DFT results

SrFe2Cl8 (C2/c) | r2SCAN+U+rVV10 shifted to the HSE06 gap | E_onset (direct absorption, α = 1/μm) 3.64 eV | computed E_onset − E_g 0.04 eV | E_onset (direct absorption, α = 10/μm) 3.72 eV | α at 589 nm (direct transitions only) 0.00 per μm | limiting efficiency of a 0.5-micrometre-thick solar cell based on the direct absorption spectrum 0.8 %
Sc2TiSnN (P4/mmm) | r²SCAN | volume-normalized absorption cross section of a small nanosphere in water (400–700 nm) 16 μm²/μm³ | volume-normalized absorption cross section of a small nanosphere in water (700–1350 nm) 6.4 μm²/μm³
cubic ZnIn2S4 (Fd-3m), (210)-oriented surface, against: water | HSE06, as a correction to r2SCAN+rVV10 (remark: edges about 0.9 eV deeper on a face of like energy) | surface ionisation energy calculated with HSE06 6.84 eV | depth of the HSE06 conduction band minimum below the vacuum level 4.40 eV
VRuRh2 (P4/mmm) | r²SCAN | Ru NQCC (absolute value) 20.5 MHz | highest nuclear quadrupole resonance frequency of ruthenium 6.16 MHz | Rh-site V_zz -1.68 ×10²¹ V/m² | EFG asymmetry (Rh) 0.42
Mg3PtSi3Ge2 (P-62m), with the lattice vectors of Mg3PtGa3Ge2 | HSE | computed band-gap energy 0.00 eV
B11 TiAg (P4/nmm) | revPBE | volume per atom 17.9 Å³/atom; vs lab value: TiAg (P4/mmm): volume 17.17 Å³/atom (diffraction)
Ba2AgF8 (Immm) | r²SCAN | magnetization M 0.00 μB per atom
La5CoZn2 (Pbam) | r²SCAN | La 5d projected DOS at the Fermi level (states/eV per La atom) 1.13 | La 4f projected DOS at the Fermi level (states/eV per La atom) 0.12 | Co 3d projected DOS at the Fermi level (states/eV per Co atom) 0.43 | Zn 3d projected DOS at the Fermi level (states/eV per Zn atom) 0.014
C14H26NiO6 (P-1) | r2SCAN+rVV10 | ΔE_hull 116 meV/atom | cohesion energy 4.45 eV per atom | theoretical density 1.53 g/cm³
SnClF (Pnma) | r2SCAN+rVV10 | Sn-site V_zz -19.3 ×10²¹ V/m² | EFG asymmetry (Sn) 0.26 | Cl-site V_zz 9.64 ×10²¹ V/m² | EFG asymmetry (Cl) 0.02 | Cl NQCC (absolute value) 19.1 MHz | highest nuclear quadrupole resonance frequency of chlorine 9.53 MHz
MgCoC4N4Se4 (I-4) | PBEsol+DMFT | computed band-gap energy 2.99 eV
Hg2SnGeSb4 (I-4) | SevenNet-0 (machine-learned potential) | lowest optical-branch frequency at the BZ center (negative for an imaginary mode) 26.09 1/cm